Simulation summary

Within MACE-MPA-0+D3(BJ) (machine-learned potential), ZrSnBr8 (space group P2, monoclinic) (remark: without LO-TO splitting) is found to have a highest phonon wavenumber at q = 0 (without LO–TO splitting) of 276 cm-1. Ca2Ni2O5 (space group P4/mmm, tetragonal) was studied in MACE-MPA-0 (machine-learned potential) (remark: without LO-TO splitting), where its highest phonon wavenumber at q = 0 (without LO–TO splitting) equals 533 cm-1. Ca2Cd2AsS2Cl (space group Imm2) was studied in r²SCAN (remark: without LO-TO splitting), where its highest phonon wavenumber at q = 0 (without LO–TO splitting) equals 362 cm-1. orpiment (As2S3) (space group P21/c, monoclinic) was studied in r2SCAN+rVV10 (remark: without LO-TO splitting), where its highest phonon wavenumber at q = 0 (without LO–TO splitting) equals 399 cm-1. Within HSE06+D3(BJ), Zr2S4Br3Cl (space group P1) (remark: without LO-TO splitting) is found to have a highest phonon wavenumber at q = 0 (without LO–TO splitting) of 577 cm-1. YAgSn2S4 (space group P2/m, monoclinic) was studied in r²SCAN (remark: has imaginary modes; without LO-TO splitting), where its highest phonon wavenumber at q = 0 (without LO–TO splitting) equals 281 cm-1. GeS2 (space group I-42d, tetragonal) (+2.4% biaxial strain in the (110) plane) was studied in HISS (remark: without LO-TO splitting), where its highest phonon wavenumber at q = 0 (without LO–TO splitting) equals 424 cm-1. LuZnPO (space group R-3m, rhombohedral) was studied in r²SCAN (remark: without LO-TO splitting), where its highest phonon wavenumber at q = 0 (without LO–TO splitting) equals 491 cm-1. Within PBEsol, Co2FeAl (space group Fm-3m) (-2% biaxial strain in the (001) plane) (remark: without LO-TO splitting) is found to have a highest phonon wavenumber at q = 0 (without LO–TO splitting) of 373 cm-1. ordered Si0.5Ge0.5 (space group Amm2, orthorhombic) was studied in GFN1-xTB (tight binding) (remark: without LO-TO splitting), where its highest phonon wavenumber at q = 0 (without LO–TO splitting) equals 430 cm-1. In experiments on Si0.5Ge0.5 (diamond-type random alloy, Fd-3m), the highest zone-centre phonon is 490 cm⁻¹ (film, 300 K, Raman scattering). Ni2Co3Pd (space group P-6m2, hexagonal) (-1.5% biaxial strain in the (11-20) plane) was studied in PET-OMat-S (machine-learned potential) (remark: without LO-TO splitting), where its highest phonon wavenumber at q = 0 (without LO–TO splitting) equals 300 cm-1. Within MACE-MPA-0 (machine-learned potential), LaZnGe2Si (space group I4mm, tetragonal) (remark: without LO-TO splitting) is found to have a highest phonon wavenumber at q = 0 (without LO–TO splitting) of 304 cm-1. NaCdP (space group P63/mmc) was studied in PET-OMat-S (machine-learned potential) (remark: without LO-TO splitting), where its highest phonon wavenumber at q = 0 (without LO–TO splitting) equals 273 cm-1. Within r²SCAN, MgCu2-type ZrZn2 (remark: without LO-TO splitting) is found to have a highest phonon wavenumber at q = 0 (without LO–TO splitting) of 264 cm-1. Ca2Au3Ga (space group Pmm2, orthorhombic) was studied in HSE06 (remark: without LO-TO splitting), where its highest phonon wavenumber at q = 0 (without LO–TO splitting) equals 208 cm-1. Within PET-OMat-S+D3(BJ) (machine-learned potential), AgHS (space group Aem2, orthorhombic) (-1.5% biaxial strain in the (100) plane) (remark: without LO-TO splitting) is found to have a highest phonon wavenumber at q = 0 (without LO–TO splitting) of 2358 cm-1.